Simulation summary

Q: What does r²SCAN + SOC give for RhPd2Pt (P4/mmm)?
A: The MAE/V is 4.29 MJ/m³, the magnetocrystalline anisotropy energy is 1.6 meV per magnetic atom, the anisotropy field Ba is 24 T, the dimensionless magnetic hardness (κ) is 5.18, the upper bound on (BH)_max is 40 kJ/m³ and the total spin magnetisation (μ₀M_spin) is 0.45 T.

Q: What does r²SCAN + SOC give for n-type carriers in CsAu2F7 (C2/c)?
A: The (S²σ/τ)_max at room temperature is 13 ×10¹⁰ W/(m K² s), the (S²σ/τ)_max at T = 600 K is 12 ×10¹⁰ W/(m K² s) and the (S²σ/τ)_max at T = 900 K is 10 ×10¹⁰ W/(m K² s).

Q: What does G0W0+BSE give for ZrMoWO8 (Cm) (uniaxial strain ∥ [010]: +0.75%)?
A: The binding energy Eb of the lowest-energy direct exciton is 0.870 eV and the 589 nm refractive index with excitonic contributions included is 2.036.

Q: What does r²SCAN give for Gd3HfO5N (Cmc21)?
A: The volume per atom is 14.4 Å³ per atom.

Q: What does r²SCAN+rVV10 with HSE06 band edges give for the R-3m RbNdO2 (10-14)/P-4m2 InGaP2 (112) [zincblende (110)] heterojunction (remark: 4f levels left out)?
A: The valence band offset (film relative to the substrate) is -1.31 eV and the conduction band offset (film relative to the substrate) is 1.70 eV.

Q: What does PBEsol with the coupling to phonons give for Zr4Zn2O (C2/m)?
A: The Sommerfeld coefficient is 27.88 mJ/(mol K²).

Task: estimate the r²SCAN result for CsCl-type LuCd (1 1 0) (top layer LuCd, then LuCd).
Answer: surface energy γ 1.17 J/m^2

Q: What does r²SCAN give for Sr2Pd3InSn4 (P-4m2)?
A: The bare conduction-electron plasma energy Ep is 4.71 eV, the lowest bare plasma energy over all polarisations is 3.69 eV, the energy of the lowest-lying plasmon is 11.96 eV, the Q_LSP (−ε′/ε″) at 633 nm is 0.35, the absorptance averaged over the solar spectrum in the opaque limit is 40 % and the visible light transmittance of a 10 nm film is 37 %.

Q: What does Boltzmann equation in r²SCAN give for BaAs (P-62m)?
A: The r2SCAN BTE coherent share of κ_lat at room temperature is 5.76 %, the ratio of maximum to minimum directional lattice thermal conductivity at room temperature from the Boltzmann transport equation with the r2SCAN functional is 1.06, the smallest principal value of the lattice thermal conductivity tensor at room temperature from the Boltzmann transport equation with r²SCAN is 2.10 W m-1 K-1, the mean fractional phonon linewidth at room temperature from r²SCAN Boltzmann transport calculations is 1.71 % and the average κL (r2SCAN, 300 K) is 2.19 W m-1 K-1.

Task: estimate the LDA result for CrB-type NiB (shear strain of +2.25% between the [100] and [010] directions).
Answer: electronic DOS in a window of about ±0.2 eV centered on the Fermi energy 0.277 states/eV per atom, ⟨vF⟩ 4.647 10⁵ m/s, strain energy per atom 1.760 meV per atom and shear stress τ 3.277 GPa

Q: What does r²SCAN give for Y3AmGe3 (R3c) (remark: the magnetic order is undecided)?
A: The largest local moment is 6.29 μ_B, the volume magnetization μ0M is 0.00 T, the Fermi-level spin polarization magnitude is 0.00 % and the energy change from FM to the most stable non-FM ordering is -1 meV per magnetic atom.

Task: estimate the r²SCAN+U result for Na4NiTeO6 (P-1).
Answer: convex hull distance ΔE_hull 0.0 meV per atom, ρ 4.54 g/cm3 and ΔEf with SOC -1.707 eV atom⁻¹

Q: What does r²SCAN give for Cu10Fe2Sb4S13 (I-42m)?
A: The AFM ordering temperature (TN) is 206 K, the mean-field critical temperature is 285 K, the width of the magnon spectrum is 62 meV, the maximum magnon velocity is 14 km s⁻¹ and the lowest magnon propagation speed is 10 km s⁻¹.

Task: estimate the BLYP result for stannite Cu2ZnGeSe4 (I-42m).
Answer: computed largest energy gap near the Fermi level 0.465 eV and computed HOMO-LUMO gap 0.000 eV
In the lab, Cu2ZnGeSe4 (tetragonal) shows a band gap of 1.63 eV.

Q: What does r²SCAN+U give for Ca3VO4 (R-3m)?
A: The ρ is 3.86 g/cm3 and the energy relative to competing phases is 24 meV per atom.

Task: estimate the r²SCAN result for Hg2Ta2F11 (C2/c).
Answer: Bader volume averaged over Hg sites 28.9 Å3, Bader volume averaged over Ta sites 8.8 Å3 and Bader volume averaged over F sites 15.7 Å3

Q: What does r²SCAN+rVV10 give for NaLiTl2Te2 (Ibam)?
A: The convex hull distance ΔE_hull is 51 meV per atom, the energy of cohesion is 2.78 eV atom⁻¹, the ρ is 6.41 g/cm3 and the ΔEf with SOC is -0.664 eV atom⁻¹.

Task: estimate the PBEsol result for Si3Ge2Sn (P3m1).
Answer: Debye temperature from elastic constants 369.1 K

Q: What does HSE06 give for Sr2CuTeO6 (I4/m)?
A: The highest Γ-point phonon frequency without LO–TO splitting (HSE06) is 761 cm-1, the HSE06 IIR of the most intense line is 1939 km/mol per formula unit, the volume-normalised total infrared band strength at the HSE06 level is 53.09 km/mol per Å³ and the HSE06 intensity of the strongest IR band as a share of the total IR intensity is 29 %.
Experiment gives it a highest zone-centre phonon of 750.6 cm⁻¹ (polycrystal, 295 K, Raman).

Q: What does SevenNet-l3i5+D3(BJ) (machine-learned potential) give for BaPb2Nb2O8 (R3m)?
A: The formation energy per atom is -2.21 eV atom⁻¹.

Task: estimate the AMSET without the carriers' screening of phonons (r²SCAN's bands fitted to HSE06's, with spin-orbit coupling) result for rock-salt RbBr (Fm-3m).
Answer: electron mobility at 900 K (AMSET) 4 cm2/V·s, AMSET-calculated power factor (PF) at 900 K, maximised over electron concentration 1.4 μW/(cm K²), S (AMSET, ne = 10¹⁹ cm⁻³, T = 900 K) -327 uV/K, peak n-type ZT at 900 K with an assumed lattice thermal conductivity 0.11, μe (AMSET, 900 K, second-best axis) 4 cm2/V·s and inverse electron lifetime due to polar phonons in the impurity-free crystal at 900 K 989.6 per ps

Q: What does r²SCAN+rVV10 give for MgIn3As3Te (0 0 1) (C2/m)?
A: The surface energy γ is 0.34 J/m^2.

Task: estimate the r²SCAN+rVV10 result for ZnGaSbTe (R3m).
Answer: volume per atom 28.3 Å³ per atom

Task: estimate the r²SCAN + SOC result for n-type carriers in Ba2CuO2F (R-3m).
Answer: (S²σ/τ)_max at room temperature 18 ×10¹⁰ W/(m K² s), (S²σ/τ)_max at T = 600 K 44 ×10¹⁰ W/(m K² s) and (S²σ/τ)_max at T = 900 K 64 ×10¹⁰ W/(m K² s)

Q: What does r²SCAN with HSE06 band edges give for the point defect O_i in trigonal Y2O2S?
A: The (1+/2+) defect level above the top of the valence band is 0.04 eV, the (1+/2+) defect level below the bottom of the conduction band is 4.09 eV, the (0/1+) defect level above the top of the valence band is 0.27 eV, the (0/1+) defect level below the bottom of the conduction band is 3.87 eV, the (2-/0) defect level above the top of the valence band is 1.63 eV and the (2-/0) defect level below the bottom of the conduction band is 2.51 eV.

Q: What does PBEsol give for MnTiVO4 (Cm) (remark: not the ground state)?
A: The ρ is 5.072 g/cm3, the average nearest-neighbour interatomic distance is 1.978 Å, the a is 10.49 Å, the unit cell dimension b is 2.918 Å, the c lattice constant is 5.360 Å and the conventional unit cell angle β is 119.7 deg.

Q: What does r²SCAN give for the (320) surface of BeGeN2 (Pna21) (remark: may be polar)?
A: The surface energy γ is 2.36 J/m^2.

Task: estimate the rev-vdW-DF2 result for In2Ga2N3As (11-20) (R3m) (5.3 Å slab) (remark: doubtful: it includes the strain energy of another functional's geometry).
Answer: surface energy γ 1.02 J/m^2

Task: estimate the HSE06 result for CuAgSi2N2O2 (Pm).
Answer: electron effective mass m* 0.41 m0

Q: What does r²SCAN give for LiSr3SbO6 (R-3c)?
A: The root-mean-square displacement of Li along one axis at 298 K is 0.182 Å, the root-mean-square displacement of Sr along one axis at 298 K is 0.078 Å, the root-mean-square displacement of Sb along one axis at 298 K is 0.059 Å and the root-mean-square displacement of O along one axis at 298 K is 0.097 Å.

Q: What does r²SCAN give for LaAuIn2 (I4/mmm)?
A: The intensity reflection coefficient at 450 nm is 57 %, the intensity reflection coefficient at 550 nm is 69 %, the intensity reflection coefficient at 633 nm is 73 % and the intensity reflection coefficient at 650 nm is 74 %.

Q: What does r²SCAN give for Ti4GaSiN2 (P-6m2)?
A: The real permittivity ε′ at 633 nm is 2.7 and the imaginary part of the dielectric constant at a wavelength of 633 nm is 19.